DFT results

In the lab, unstrained ZnSe (F-43m) shows a volume of 22.55 Å³/atom (diffraction). We ran GGA-PBEsol on zinc selenide (ZnSe) ((001)-plane biaxial strain: -2%) and found that its atomic volume is 21.9 Å³ per atom.

When Au2O2Pb (C2/c, no. 15) is calculated with r²SCAN, the crystallographic density Dx is 11.70 g cm⁻³ and the cohesive energy Ec is 3.62 eV per atom.

We ran GGA-PBE on C2SiTi (P-4m2, no. 115) and found that its mh* (harmonic average over directions) is 1.198 m₀, its isotropic shear modulus μ (Hill approximation) is 64.65 GPa, its VRH Young's modulus is 173.6 GPa, its elastic stiffness constant C11 is 353.3 GPa and its elastic stiffness constant C12 is 62.68 GPa.

We ran r²SCAN on PbSeTh (P4/nmm, no. 129) and found that its crystallographic density Dx is 10.36 g cm⁻³, its decomposition energy (negative if stable) is -27 meV per atom, its cohesive energy Ec is 5.03 eV per atom and its DOS at the Fermi level is 0.30 per eV per atom.

When Ag2BeGeTe4 (I-4, no. 82) is calculated with r²SCAN+rVV10, averaged at 300 K, the mean hole effective mass mh* is 0.42 m₀.

When yttrium hexaboride (YB6) (Pm-3m, no. 221) is calculated with GGA-PBE, the calculated bandgap energy is 0.00 eV.

We ran r²SCAN on Sc2TiN3 (I4/mmm) and found that its E_f is -2.08 eV per atom.

When Lu4O5S (P-3m1) is calculated with HSE06, the calculated Eg (direct) is 4.34 eV.

We ran GGA-PBEsol on CuAu-ordered GaAlAs2 (P-4m2) and found that its minimum optical phonon frequency ω_min at the Γ point (imaginary modes negative) is 81.19 cm-1.

We ran GGA-PBEsol on AlInSb2 (P3m1, no. 156) and found that its atomic volume is 31.8 Å³ per atom.

We ran r²SCAN on Nb2C (P-3m1) and found that its c-axis resistivity–mean free path product is 22.60 10⁻¹⁶ Ω m².

When the AgAl3Cu(11-20) surface (P3m1, no. 156) (8.4 Å slab) is calculated with PBE+D3(BJ) (remark: doubtful), the near-Fermi-level density of states (DOS, window half-width ≈ 0.2 eV) is 0.254 states/eV per atom.

We ran PBEsol, harmonic on LuTeF (Pnma) and found that its minimum PBEsol ω_opt at Γ (< 0 if imaginary) is 31 cm-1, its highest Γ-point phonon frequency without LO-TO splitting (PBEsol) is 440 cm-1, its lowest phonon frequency at cell-doubling q-points (PBEsol, negative if imaginary) is 22 cm-1, its GGA-PBEsol frequency of the leading phonon instability (negative, 0 if absent) is 0 cm-1, its maximum phonon frequency (PBEsol) is 441 cm-1 and its PBEsol mean phonon frequency ⟨ω⟩ is 160 cm-1.

We ran GGA-PBEsol on chromium niobate (CrNbO4) (Pmn21, no. 31) and found that its magnetization M is 0.50 μB/atom.

When Se3Y4 (Pm-3m, no. 221) is calculated with r²SCAN, the magnetization M is 0.00 μB/atom.

We ran r²SCAN on Na2Pt2In (C2/c) and found that its crystallographic density Dx is 8.26 g cm⁻³, its cohesive energy Ec is 3.57 eV per atom and its DOS at the Fermi level is 0.34 per eV per atom.

We ran r²SCAN on Ti2Ir (I4/mmm) and found that its crystallographic density Dx is 10.46 g cm⁻³, its decomposition energy (negative if stable) is -38 meV per atom, its cohesive energy Ec is 6.28 eV per atom and its DOS at the Fermi level is 0.38 per eV per atom.

We ran GGA-PBE on Rb4Cl3F (Pm-3m) (remark: doubtful: the cell and its end members may not have kept one structure) and found that its formation energy referenced to the Fm-3m phases of RbCl and RbF is 54.07 meV per atom.

When NZr2 (P42/mnm, no. 136) is calculated with r²SCAN, the phonon-limited resistivity at 300 K along the most conductive direction (r2SCAN) is 15.67 uOhm cm, the maximum-to-minimum directional resistivity ratio from the r²SCAN functional is 2.82, the phonon-limited resistivity at 77 K from the Ziman formula (r2SCAN) is 2.71 uOhm cm, the r2SCAN relative temperature coefficient of the electron-phonon resistivity, d(ln ρ)/dT, at 300 K is 0.42 % per K, the Drude relaxation time at 300 K (r2SCAN) is 11.2 fs and the plasma energy ħω_p (r2SCAN) is 3.98 eV.

In the lab, V2N (P-31m) shows a formation enthalpy of -264.5 kJ/mol (298 K). When V2N (Pmmn) is calculated with r²SCAN+D3, the E_f is -0.95 eV per atom.

We ran r²SCAN on CaMg3P4Zn2 (P-3m1, no. 164) and found that its crystallographic density Dx is 3.16 g cm⁻³, its decomposition energy (negative if stable) is 38 meV per atom and its cohesive energy Ec is 3.17 eV per atom.

We ran r²SCAN on LiYS2 (R-3m) and found that its ion-clamped dielectric constant (r²SCAN) is 5.30.

When an atomically thin sheet of Br4CrCu (P2/m, no. 10) (1L) is calculated with r²SCAN+rVV10, the cleavage energy Ecl is 0.24 J m-2.

We ran DD-r²SCANH with spin-orbit coupling on OSeZr (P4/nmm, no. 129) and found that its Eg^dir − Eg (DD-r2SCANH) is 0.00 eV.

When Al2GaPSb2 (Cm, no. 8) is calculated with GGA-PBEsol (remark: without LO-TO splitting), the ω_max(Γ) is 405 cm-1.

When O4PmTa (P21/c, no. 14) is calculated with r²SCAN, the crystallographic density Dx is 8.26 g cm⁻³ and the decomposition energy (negative if stable) is 19 meV per atom.

When As2CaZn2 (P-3m1, no. 164) is calculated with GGA-PBEsol, the isotropic shear modulus μ (Hill approximation) is 35.24 GPa, the VRH Young's modulus is 89.38 GPa, the elastic stiffness constant C11 is 133.0 GPa, the elastic stiffness constant C12 is 39.54 GPa and the elastic stiffness constant C13 is 31.48 GPa.

When HfSSi (P4/nmm) is measured, the volume is 16.52 Å³/atom (diffraction). We ran LDA on HfSSi (P4/nmm, no. 129) and found that its atomic volume is 15.9 Å³ per atom.

We ran LDA on Ge3Mg8Si (Pm-3m, no. 221) (remark: doubtful: the gap is so narrow that the bands may be crossed or inverted) and found that its calculated bandgap energy is 0.04 eV.

We ran GGA-PBEsol on Hf2Ni (I4/mcm) and found that its phonon-limited in-plane resistivity ρab at 300 K is 124.7 uOhm cm, its c-axis ρe-ph at 300 K is 99.96 uOhm cm, its electron-phonon coupling parameter is 0.587 and its mean free path le of conduction electrons at 300 K is 2.159 nm.

When AlF6Rb3 (Fm-3m, no. 225) is calculated with r²SCAN, the atomic volume is 17.4 Å³ per atom.

We ran r²SCAN+rVV10 on Cl3MgNa (R3c, no. 161) and found that its maximum thickness-mode coupling k_t² for longitudinal bulk acoustic waves is 1.5 %, its piezoelectric charge coefficient d33 along the direction of its maximum is 7.1 pC/N, its e33,max is 0.25 C m⁻², its max. clamped-film piezoelectric constant e31,f is 0.20 C m⁻², its g33,max is 101.3 mV m/N and its maximum piezoelectric energy-harvesting FOM (e31,f)²/(ε_0ε_r) is 0.6 GPa.